[r2SCAN+rVV10] ZnCuMnP2 in Pnma, no. 62: atomic volume = 15 Å³ per atom
[r2SCAN+D4] UB2O6 in C2/c: atomic volume = 13 Å³ per atom; vs experiment: volume 12.85 Å³/atom (diffraction)
[DFT (r2SCAN)] Ti2Cu3Si in P63/mmc: atomic volume = 13 Å³ per atom
[DFT (r2SCAN)] FeNbN in P4/nmm: atomic volume = 11 Å³ per atom
[DFT (LDA)] Al4Ca in I4/mmm, no. 139: atomic volume = 20 Å³ per atom
[DFT-PBEsol] SnGa4Ca5 in P4/mmm, no. 123: atomic volume = 24 Å³ per atom
[DFT (r2SCAN)] Sr2Rh5InSi2 in P4/mbm: atomic volume = 18 Å³ per atom
[r2SCANh] PdMnDy2O6 in P21/c, no. 14: atomic volume = 11 Å³ per atom
[DFT (r2SCAN)] ZnCu2O4 in I41/amd, no. 141: atomic volume = 11 Å³ per atom
[HSEsol] SnHg3Mg12Te16 in P-4m2, no. 115, spin-restricted: atomic volume = 34 Å³ per atom
[HSE06+D3] ZnC3H9P2O6N·H2O in P-1, no. 2: atomic volume = 9 Å³ per atom; vs experiment: volume 9.20 Å³/atom (110 K, diffraction)
[r2SCAN+rVV10] SnNa3Cl7 in Cm, no. 8: atomic volume = 28 Å³ per atom
[GFN1-xTB (tight binding)] AlGa6P6Sb in R3m, no. 160: atomic volume = 23 Å³ per atom
[DFT-PBEsol] BeSiN2 in P3m1, no. 156: atomic volume = 8 Å³ per atom; vs experiment: BeSiN2 (Pna21): volume 8.36 Å³/atom (diffraction)
[r2SCAN+rVV10] AlBa3O in Pm-3m, no. 221: atomic volume = 32 Å³ per atom
[r2SCAN+rVV10] C10H10N4O6Zn in P21/c, no. 14: atomic volume = 9 Å³ per atom
[r2SCAN+D3(BJ)] SnNbSSe3 in P3m1, no. 156: atomic volume = 23 Å³ per atom
[hybrid DFT (HSE06)] BaKP in F-43m, no. 216, -1.2% (110) biaxial strain: atomic volume = 37 Å³ per atom
[DFT (r2SCAN)] Ga2S3 in P6122, no. 178: atomic volume = 22 Å³ per atom; vs experiment: Ga2S3 (Cc): volume 21.34 Å³/atom (294 K, diffraction)
[DFT (r2SCAN)] NaBa4Am3O12 in Im-3m: atomic volume = 16 Å³ per atom
[DFT-PBEsol] La5BaS8 in I-4, no. 82: atomic volume = 24 Å³ per atom
[r2SCAN+U] Ti3SiO8 in C2/c, no. 15: atomic volume = 10 Å³ per atom
[DFT (r2SCAN)] Rh6YbP4 in P-6, no. 174: atomic volume = 14 Å³ per atom
[r2SCAN+rVV10] cubic ZrCs2I6: atomic volume = 43 Å³ per atom